First-principles data

Calculations on hexagonal Ti3V2Ge3 (P63/mcm) with r²SCAN yield a net magnetization of 0.00 μB per atom. Calculations on monoclinic La6PSe3S2 (C2/m) with r2SCAN+rVV10 yield a visible transmittance T_vis at a film thickness of 10 nm of 79 %, a hyperbolic window width of 0.00 eV and an absorptive part ε2 of the interband dielectric function averaged from 800 to 2500 nm of 14. With r2SCAN+rVV10, we obtain for the tetragonal Hf3Te2 (001)/orthorhombic TlF (100) interface (remark: this method failed a lab check: work of separation) an interfacial work of separation of 0.39 J/m². Calculations on n-type conduction in β-HfNBr (R-3m) with HSE06 + spin-orbit coupling yield a thermopower at 300 K for a doping level of 1e+18 cm⁻³ of -589 μV K⁻¹, a thermopower at 300 K for a doping level of 1e+19 cm⁻³ of -390 μV K⁻¹, a thermopower at 300 K for a doping level of 1e+20 cm⁻³ of -193 μV K⁻¹ and a thermopower at 300 K for a doping level of 1e+21 cm⁻³ of -35 μV K⁻¹. Calculations on hexagonal SrCaP2 (P-62m) with r2SCAN+rVV10 yield a cell volume per atom of 26.0 Å³ per atom. With r2SCAN shifted to the HSE06 gap, we obtain for tetragonal Rb2TlTaO4 (I-4) a threshold energy for direct absorption of 1 per micrometer of 3.97 eV, a computed blueshift of the absorption onset from the bandgap of 0.21 eV, a threshold energy for direct absorption of 10 per micrometer of 4.09 eV, a direct contribution to the absorption coefficient at 589 nm of 0.00 per μm and an ideal PCE at 0.5 μm absorber thickness (direct transitions only) of 0.0 %. With r²SCAN, we obtain for the hexagonal LaCo2Al9(11-21) surface (P6/mmm) (spin polarisation off) a surface energy σ of 1.44 J/m². Calculations on trigonal (H3O)2HfF6 (P-3m1) with r2SCAN+rVV10 yield a computed Eg^dir of 8.03 eV and a bandgap calculated with spin–orbit coupling (SOC) of 7.98 eV. Calculations on rhombohedral Na3Ag3CoCl8 (R-3m) with r2SCAN+U shifted to the HSE06 gap yield a refractive index at 589 nm (E ⊥ c) of 1.77 and a refractive index nc at 589 nm of 1.79. Calculations on the orthorhombic Mg8Au3Bi2(010) surface (Cmmm) (d_slab = 14.6 Å) with HSE06 yield an electronic DOS in a window of about ±0.2 eV centered on the Fermi energy of 0.303 states/eV per atom. With r2SCAN+rVV10, we obtain for orthorhombic PbS (Pnma) (for T = 300 K) a κL of 1.8 W/(m·K), a lattice thermal conductivity without isotope scattering of 1.8 W/(m·K), a lattice thermal conductivity κL for 100 nm grains of 1.5 W/(m·K), a thermal diffusivity of the lattice of 1.2 mm²/s, a ρc_v of 1.52 MJ/(m³ K) and a heat-capacity-weighted anharmonic linewidth-to-frequency ratio in percent of 5.2. Experimentally, PbS (Fm-3m) has a thermal conductivity of 3 W/(m K) (300 K, less the electrons' part, quoted experimental lattice conductivity). Calculations on holes in the valence band of monoclinic BaWN3 (C2/m) with HSE06 + spin-orbit coupling yield a maximum power factor divided by relaxation time at 300 K of 25 ×10¹⁰ W/(m K² s), a maximum power factor divided by relaxation time at 600 K of 39 ×10¹⁰ W/(m K² s) and a maximum power factor divided by relaxation time at 900 K of 41 ×10¹⁰ W/(m K² s). With r²SCAN, we obtain for tetragonal La2Zn4InGa3 (P-4m2) a bare conduction-electron plasma energy Ep of 4.83 eV, a minimum unscreened ħω_p over polarizations of 3.61 eV, an energy of the lowest plasmon mode of 13.08 eV, a total solar absorptance of an opaque surface of 40 %, a visible transmittance T_vis at a film thickness of 10 nm of 19 % and a hyperbolic window width of 0.00 eV. Calculations on Ge-III with HSE06 yield a computed Eg^dir of 0.96 eV and a bandgap calculated with spin–orbit coupling (SOC) of 0.92 eV. Calculations on holes in the valence band of orthorhombic BaCaMgSb2 (Cmc21) with HSE06 + spin-orbit coupling yield a thermopower at 900 K for a doping level of 1e+18 cm⁻³ of 252 μV K⁻¹, a thermopower at 900 K for a doping level of 1e+19 cm⁻³ of 321 μV K⁻¹ and a thermopower at 900 K for a doping level of 1e+20 cm⁻³ of 159 μV K⁻¹. Calculations on scheelite-type BaMoO4 with vdW-DF2 yield a computed Eg^dir of 4.068 eV. Experimentally, BaMoO4 (I41/a) has an optical gap of 4.3 eV (scheelite, powder, solid-state synthesis at 900 C, crystallite size 154 nm, UV-Vis absorption). Calculations on rhombohedral SbAs (R-3m) with r2SCAN+rVV10 yield a bulk modulus B0 of 44 GPa. With HSE06 + spin-orbit coupling, we obtain for Al0.1875Ga0.8125N/In0.3125Al0.6875N on GaN(0001) a conduction band step from Al0.1875Ga0.8125N to In0.3125Al0.6875N of -0.419 eV and a computed bandgap of Al0.1875Ga0.8125N of 3.572 eV. With rVV10, we obtain for C3H8ClNO4 (P21/c) (at 1 GPa) a cell volume per atom of 8.6 Å³ per atom. Measurements on C3H8ClNO4 (P21/c) at ambient pressure find a volume of 9.71 Å³/atom (293 K, diffraction). Calculations on orthorhombic Sr4PdAg3 (Pmm2) with r²SCAN yield a CIE L* of 80, a CIELAB red-green coordinate a* of 4, a colour coordinate b* of 4 and a C*ab of 5. Calculations on hexagonal Zr6CoGa2 (P-62m) with r²SCAN yield a Ga quadrupolar coupling constant CQ (absolute value) of 38.1 MHz and a position of the highest-frequency peak in the gallium NQR spectrum of 19.1 MHz. Calculations on orthorhombic Y2Rh3PdGa4 (C222) with SG4 yield an electronic DOS in a window of about ±0.4 eV centered on the Fermi energy of 0.567 states/eV per atom. Calculations on RbKTl2I8 (I-4) with r2SCAN+rVV10 yield an energy above the ground-state hull of 47 meV per atom, a cohesive energy of 2.29 eV/atom, a density of 4.78 g/cm³ and an energy of formation including the spin-orbit interaction of -0.778 eV/atom. Calculations on the tetragonal WSi2(110) surface (I4/mmm) with r²SCAN yield a work function of 4.24 eV. In experiments on WSi2 (I4/mmm), the work function is 4.62 eV. Calculations on cubic Hf3Al3N (Fd-3m) with r²SCAN yield a 400–700 nm absorption cross section per volume of a sphere in water in the small-particle limit of 13 μm²/μm³ and a 700–1350 nm absorption cross section per volume of a sphere in water in the small-particle limit of 6.0 μm²/μm³. With r²SCAN, we obtain for CaY3Ir8 (R3m) a bare conduction-electron plasma energy Ep of 3.02 eV, an energy of the lowest plasmon mode of 12.63 eV, a localized surface plasmon resonance quality factor −ε1/ε2 at 633 nm of 0.38, a total solar absorptance of an opaque surface of 33 %, a visible transmittance T_vis at a film thickness of 10 nm of 13 % and a hyperbolic window width of 0.00 eV. With r2SCAN+rVV10, we obtain for rhombohedral BaSrCuGa (R3m) an interband ε2 at 3 eV of 2.9 and an interband ε2 at 5 eV of 3.0. With r²SCAN, we obtain for hexagonal La3PtIn3Ge2 (P-62m) an elastic modulus c11 of 103 GPa, an elastic modulus c12 of 57.1 GPa, an elastic modulus c13 of 51.4 GPa, an elastic modulus c33 of 140 GPa and an elastic modulus c44 of 57.0 GPa. With r2SCAN + spin-orbit coupling, we obtain for n-type conduction in orthorhombic Hf(CN2)2 (Pbcn) a maximum power factor divided by relaxation time at 300 K of 9.0 ×10¹⁰ W/(m K² s) and a maximum power factor divided by relaxation time at 600 K of 22 ×10¹⁰ W/(m K² s). Calculations on orthorhombic Sc6Ni2Sn (Immm) with r²SCAN yield a DOS at the Fermi level (SOC included) of 0.52 per eV per atom. With HSE06, we obtain for orthorhombic Cu2TiSe2Te (Imm2) ((001) biaxial strain, ε = +3%) a distance from copper to the furthest atom in its first coordination sphere of 2.661 Å and a relative change in the (001) interplanar spacing of -3.837 %. Calculations on tetragonal Mn2Bi (P4/nmm) with r²SCAN (remark: not the ground state; doubtful: two programs disagree under PBEsol) yield an electronic DOS in a window of about ±0.2 eV centered on the Fermi energy of 0.719 states/eV per atom and a near-EF spin polarization of -46.61 %.